Computed values

1. Hg₄MgSe₂Te₃ (space group I4̄m2): r2SCAN frequency of the lowest Γ-point optical mode (negative values denote imaginary frequencies) 14.24 cm-1
2. Ca₂RbCl₅ (space group Immm), applied [010]–[100] shear of +3.6%: PBEsol frequency of the lowest Γ-point optical mode (negative values denote imaginary frequencies) 37.60 cm-1
3. Ga₂B₄As₃Sb₃ (space group P3m1): MACE-MPA-0 (machine-learned potential) frequency of the lowest Γ-point optical mode (negative values denote imaginary frequencies) 41.10 cm-1
4. CoW (space group Pmma), biaxially strained by -0.75% in the (001) plane: HSE06 frequency of the lowest Γ-point optical mode (negative values denote imaginary frequencies) 61.99 cm-1
5. GaIrRuV (space group F4̄3m), at 3 GPa: HSE06 frequency of the lowest Γ-point optical mode (negative values denote imaginary frequencies) 203.6 cm-1
6. Ti2MoSi (space group Ama2): PET-MAD-S 1.6 (machine-learned potential) frequency of the lowest Γ-point optical mode (negative values denote imaginary frequencies) 156.4 cm-1
7. GaAlIn₂P₃As (space group Cm), biaxially strained by -1% in the (010) plane: PBEsol frequency of the lowest Γ-point optical mode (negative values denote imaginary frequencies) 59.21 cm-1
8. Cu₂ScGdO₂Te₂ (space group P4mm): MACE-MPA-0 (machine-learned potential) frequency of the lowest Γ-point optical mode (negative values denote imaginary frequencies) 36.58 cm-1
9. SnGe₅ (space group P3m1), at 6 GPa: GFN1-xTB (tight binding) frequency of the lowest Γ-point optical mode (negative values denote imaginary frequencies) 24.22 cm-1
10. TiTe₂ (space group P6₃mc): HSE06+D3(BJ) frequency of the lowest Γ-point optical mode (negative values denote imaginary frequencies) 32.15 cm-1
11. hexagonal VB₂, applied [0001]–[11̄00] shear of +1.5%: r2SCAN frequency of the lowest Γ-point optical mode (negative values denote imaginary frequencies) 467.0 cm-1
12. anhydrite (CaSO₄) (space group Cmcm), +1.6% [100] uniaxial strain: PBEsol frequency of the lowest Γ-point optical mode (negative values denote imaginary frequencies) 58.26 cm-1, average lattice thermal conductivity at 300 K 4.559 W/m-K, lattice thermal conductivity (κxx + κyy + κzz)/3 at 300 K with one isotope per element 4.601 W/m-K; vs experimental value: CaSO4 (Cmcm): thermal conductivity 5.23 W/(m K) (polycrystal, 98.9% dense, 302 K, steady-state measurement on a machined disk)
13. Mg2C3 (space group C2/m), +3.6% uniaxial strain along [001], other dimensions held: LDA frequency of the lowest Γ-point optical mode (negative values denote imaginary frequencies) 233.0 cm-1
14. PdAg₅ (space group P6̄2m), lattice parameters set to Ag₅In values: PET-OMAD-S (machine-learned potential) frequency of the lowest Γ-point optical mode (negative values denote imaginary frequencies) 68.65 cm-1
15. AlRhCuNb (space group P4mm): PBEsol frequency of the lowest Γ-point optical mode (negative values denote imaginary frequencies) 147.4 cm-1, e-ph resistivity at 300 K (I ∥ ab) 24.93 micro-ohm cm, phonon-limited resistivity along the c axis at 300 K 30.72 micro-ohm cm, electron-phonon coupling strength λ 0.546, electronic mean free path at T = 300 K 5.423 nm
16. LiTi₂Sb₃ (space group P4̄m2): PET-OMAD-S (machine-learned potential) frequency of the lowest Γ-point optical mode (negative values denote imaginary frequencies) 74.52 cm-1
17. Pd₂RaBaO₆ (space group P3m1): r2SCAN frequency of the lowest Γ-point optical mode (negative values denote imaginary frequencies) 64.91 cm-1, mean electronic dielectric constant ε∞ 5.260, long-wavelength index of refraction (isotropic average) 2.293, refractive index difference ne − no 0.673
18. Ru₄GeSi₃ (space group R3), at 4 GPa: PBEsol frequency of the lowest Γ-point optical mode (negative values denote imaginary frequencies) 153.0 cm-1, average lattice thermal conductivity at 300 K 12.16 W/m-K, lattice thermal conductivity κ⊥ (normal to c) at 300 K 11.79 W/m-K, phonon thermal conductivity along the c-axis at 300 K 12.91 W/m-K, lattice thermal conductivity (κxx + κyy + κzz)/3 at 300 K with one isotope per element 12.55 W/m-K
19. In4RhCu (space group I422): PBEsol frequency of the lowest Γ-point optical mode (negative values denote imaginary frequencies) 81.75 cm-1
20. Zn4HgSeTe4 (space group I-4): MACE-MPA-0 (machine-learned potential) frequency of the lowest Γ-point optical mode (negative values denote imaginary frequencies) 41.82 cm-1
21. Sc₂O₂Se (space group P3̄m1): PBEsol frequency of the lowest Γ-point optical mode (negative values denote imaginary frequencies) 149.8 cm-1
22. AlLuY₂O (space group P4/mmm), at 15 GPa: MACE-MPA-0 (machine-learned potential) frequency of the lowest Γ-point optical mode (negative values denote imaginary frequencies) 101.4 cm-1
23. Ag₂CuAu₃ (space group C2/m), +3% [010] uniaxial strain: r2SCAN frequency of the lowest Γ-point optical mode (negative values denote imaginary frequencies) 58.96 cm-1
24. spinel Sc₂MgS₄, +1.5% [001] uniaxial strain: PBEsol frequency of the lowest Γ-point optical mode (negative values denote imaginary frequencies) 86.16 cm-1, mean electronic dielectric constant ε∞ 6.609, long-wavelength index of refraction (isotropic average) 2.571
25. AlTiSc₂N (space group P4/mmm): PBEsol frequency of the lowest Γ-point optical mode (negative values denote imaginary frequencies) 206.7 cm-1, e-ph resistivity at 300 K (I ∥ ab) 30.46 micro-ohm cm, phonon-limited resistivity along the c axis at 300 K 33.89 micro-ohm cm, electron-phonon coupling strength λ 0.354, electronic mean free path at T = 300 K 4.498 nm
26. ZrTe₂ (space group R3̄m), +1.2% [112̄0] uniaxial strain: rVV10 frequency of the lowest Γ-point optical mode (negative values denote imaginary frequencies) 93.04 cm-1
27. Bi₄O₂S₂TeSe (space group Cm): rVV10 frequency of the lowest Γ-point optical mode (negative values denote imaginary frequencies) 34.17 cm-1
28. HfSnSe4 (space group P2/m): r2SCAN+D3(BJ) frequency of the lowest Γ-point optical mode (negative values denote imaginary frequencies) 40.38 cm-1
29. CoB (space group Pnma), biaxially strained by +1.5% in the (010) plane: r2SCAN frequency of the lowest Γ-point optical mode (negative values denote imaginary frequencies) 189.7 cm-1
30. Al₇GaN₈ (space group P3m1): r2SCAN frequency of the lowest Γ-point optical mode (negative values denote imaginary frequencies) 86.58 cm-1, average lattice thermal conductivity at 300 K 161.1 W/m-K, lattice thermal conductivity κ⊥ (normal to c) at 300 K 206.7 W/m-K, phonon thermal conductivity along the c-axis at 300 K 69.85 W/m-K, lattice thermal conductivity (κxx + κyy + κzz)/3 at 300 K with one isotope per element 164.8 W/m-K
31. Mo₄Ta (space group I4/m): HSEsol frequency of the lowest Γ-point optical mode (negative values denote imaginary frequencies) 159.6 cm-1
32. Ga₃InBa (space group I4̄m2), biaxially strained by +2% in the (001) plane: r2SCAN frequency of the lowest Γ-point optical mode (negative values denote imaginary frequencies) 51.98 cm-1